Calculated properties

linear response in PBEsol gives Li4Si2H (Cmmm) an electron-phonon coupling constant λ of 0.20.
r2SCAN+U predicts that monoclinic PtNiSr2O6 (C2/m, no. 12) (remark: the magnetic order is undecided) has a largest atomic magnetic moment of 1.65 μB, a magnetization of 0.00 T, a Fermi-level spin polarization magnitude of 0.0 % and a ferromagnetic stabilization energy relative to the lowest competing magnetic order of -4 meV per magnetic atom.
Experiment gives Ag2Na (Fd-3m) a volume of 20.72 Å³/atom (diffraction). DFT (PBEsol) gives cubic Ag2Na (Fd-3m, no. 227) an average volume per atom of 20.2 Å³/atom.
When CaTe (Fm-3m) at ambient pressure is measured, the volume is 31.93 Å³/atom (diffraction). r2SCAN+D3(BJ) gives rock-salt CaTe (Fm-3m) (at 6 GPa) an average volume per atom of 28.5 Å³/atom.
r2SCAN+rVV10 predicts that monoclinic VNa3SeS3 (Cc, no. 9) has an E_f of -1.19 eV/atom.
r2SCAN+rVV10 gives cubic TaNaO3 (Pm-3m, no. 221) a conduction-band effective mass of 0.45 m_0.
PBE+D3(BJ) gives tetragonal ordered AlAs0.5Sb0.5 (P-4m2, no. 115) a stiffness matrix element C13 of 47.00 GPa, a stiffness matrix element C33 of 92.96 GPa, a stiffness matrix element C44 of 43.43 GPa, a Poisson's ratio (Voigt–Reuss–Hill average) of 0.270, an empirical Vickers hardness estimate of 5.115 GPa and a longitudinal sound velocity v_l (polycrystalline) of 5.169 km/s.
PET-OMAD, anharmonic (SCPH) (on a structure that the potential relaxed and DFT didn't) gives monoclinic Sn2CaGe2Te5 (C2/m, no. 12) (temperature: 300) a lowest static phonon frequency in the supercell at room temperature (SCPH, machine-learned potential) of -12 cm⁻¹, a lowest static phonon frequency among unit-cell-doubling modes at room temperature from SCPH using a machine-learning interatomic potential of 11 cm⁻¹, a static SCPH frequency of the lowest zone-center optical mode (when polar) at room temperature using an MLIP of -12 cm⁻¹, a degree of anharmonicity σ at room temperature from SCPH with a machine-learning potential of 0.40, a F_vib(300 K, SCPH, MLIP) of -70.3 meV per atom and a dynamical stabilization temperature (SCPH, machine-learned potential) of 410 K.
DFT (r2SCAN) predicts that AlB2-type YB2 has an average DOS within approximately ±0.2 eV of the Fermi level of 0.288 states/eV per atom, an average Fermi velocity of 6.477 10⁵ m/s, an intraband plasma frequency ω_p (isotropic average) of 5.213 eV, a basal-plane Drude plasma energy ħω_p of 5.404 eV, an unscreened plasma frequency along c of 4.808 eV and a direction-averaged ρλ of 12.15 10⁻¹⁶ Ω m².
PET-MAD, anharmonic (SCPH), on a structure that the potential relaxed and DFT didn't gives rhombohedral ordered Ga0.5Al1.5O3 (R3, no. 146) (temperature: 300) a lowest static phonon frequency in the supercell at room temperature (SCPH, machine-learned potential) of 126 cm⁻¹, a lowest static phonon frequency among unit-cell-doubling modes at room temperature from SCPH using a machine-learning interatomic potential of 160 cm⁻¹, a static SCPH frequency of the lowest zone-center optical mode (when polar) at room temperature using an MLIP of 220 cm⁻¹, a degree of anharmonicity σ at room temperature from SCPH with a machine-learning potential of 0.19, a F_vib(300 K, SCPH, MLIP) of 72.3 meV per atom and a dynamical stabilization temperature (SCPH, machine-learned potential) of 0.0 K.
DFT (r2SCAN) gives OsSbP (Pmn21) an average volume per atom of 18.1 Å³/atom.
PBEsol+D3 predicts that In3Al3P4As2 (Cm) has a hole effective mass (harmonic mean over directions) of 0.257 m_0.
DFT (PBEsol) predicts that orthorhombic Ti2SrCaO6 (Amm2, no. 38) (-1% biaxial strain in the (001) plane) has a hole effective mass (harmonic mean over directions) of 1.218 m_0, an E_strained − E_unstrained of 2.647 meV per atom and an avg. in-plane stress (+ = tension) of -3.688 GPa.
hybrid DFT (HSE06) gives rhombohedral In4CsI5 (R-3m, no. 166) a calculated smallest direct gap of 1.97 eV.
DFT (r2SCAN) gives hexagonal Mg2Lu3Ge3 (P6_3/mcm, no. 193) a ρ_calc of 7.64 g/cm^3, a cohesive energy per atom of 4.16 eV/atom and a DOS at E_F of 0.149 per eV per atom.
In the lab, unstrained PbTe (rocksalt, Fm-3m) shows a smallest direct gap of 0.32 eV (300 K). GW (G0W0 from PBE) predicts that rock-salt PbTe (+0.5% biaxial strain in the (001) plane) has a calculated minimum direct energy gap of 1.083 eV.